crystal; symmetry; method; result; expt.
MgZnS2; P-4m2; first-order quasi-harmonic phonons in HSE06 (with r2SCAN's k-mesh correction); "Reuss bulk modulus at 300 K by HSE06 64.8 GPa; mean linear thermal expansion from 300 to 1000 K by HSE06 7.3 10⁻⁶/K; mean linear thermal expansion at 300 K by HSE06 6.3 10⁻⁶/K; mean Grüneisen parameter at 300 K by HSE06 0.71; heat capacity at constant pressure at 300 K by HSE06 89.2 J/(mol K); thermal pressure coefficient at 300 K by HSE06 1.23 MPa/K"; -
zircon-type praseodymium vanadate (PrVO4); -; first-order quasi-harmonic phonons in HSE06 (with r2SCAN's k-mesh correction); "Reuss bulk modulus at 300 K by HSE06 112.7 GPa; mean linear thermal expansion from 300 to 1000 K by HSE06 5.3 10⁻⁶/K; mean linear thermal expansion at 300 K by HSE06 4.4 10⁻⁶/K; mean Grüneisen parameter at 300 K by HSE06 0.73; heat capacity at constant pressure at 300 K by HSE06 112.2 J/(mol K); thermal pressure coefficient at 300 K by HSE06 1.52 MPa/K"; -
Ga2SbP; P-4m2; first-order quasi-harmonic phonons in HSE06 (with r2SCAN's k-mesh correction); "Reuss bulk modulus at 300 K by HSE06 65.3 GPa; mean linear thermal expansion at 300 K by HSE06 6.1 10⁻⁶/K; mean Grüneisen parameter at 300 K by HSE06 0.78; heat capacity at constant pressure at 300 K by HSE06 92.0 J/(mol K); thermal pressure coefficient at 300 K by HSE06 1.21 MPa/K; volume at 300 K with vibrations by HSE06 24.59 Å³ per atom"; -
PrBO3; C2/c; first-order quasi-harmonic phonons in HSE06 (with r2SCAN's k-mesh correction); "Reuss bulk modulus at 300 K by HSE06 149.4 GPa; mean linear thermal expansion from 300 to 1000 K by HSE06 7.9 10⁻⁶/K; mean linear thermal expansion at 300 K by HSE06 6.5 10⁻⁶/K; mean Grüneisen parameter at 300 K by HSE06 1.36; heat capacity at constant pressure at 300 K by HSE06 80.5 J/(mol K); thermal pressure coefficient at 300 K by HSE06 2.94 MPa/K"; -
monoclinic aluminum orthoniobate (AlNbO4); -; first-order quasi-harmonic phonons in HSE06 (with r2SCAN's k-mesh correction); "Reuss bulk modulus at 300 K by HSE06 189.6 GPa; mean linear thermal expansion from 300 to 1000 K by HSE06 5.0 10⁻⁶/K; mean linear thermal expansion at 300 K by HSE06 3.6 10⁻⁶/K; mean Grüneisen parameter at 300 K by HSE06 0.83; heat capacity at constant pressure at 300 K by HSE06 105.0 J/(mol K); thermal pressure coefficient at 300 K by HSE06 2.04 MPa/K"; heat capacity = 98.88 J/(mol K) (polycrystal, 273 K, DSC)
neodymium orthoarsenate (NdAsO4); P2_1/c, No. 14; first-order quasi-harmonic phonons in HSE06 (with r2SCAN's k-mesh correction); "Reuss bulk modulus at 300 K by HSE06 105.8 GPa; mean linear thermal expansion from 300 to 1000 K by HSE06 8.5 10⁻⁶/K; mean linear thermal expansion at 300 K by HSE06 7.4 10⁻⁶/K; mean Grüneisen parameter at 300 K by HSE06 1.05; heat capacity at constant pressure at 300 K by HSE06 111.6 J/(mol K); thermal pressure coefficient at 300 K by HSE06 2.40 MPa/K"; -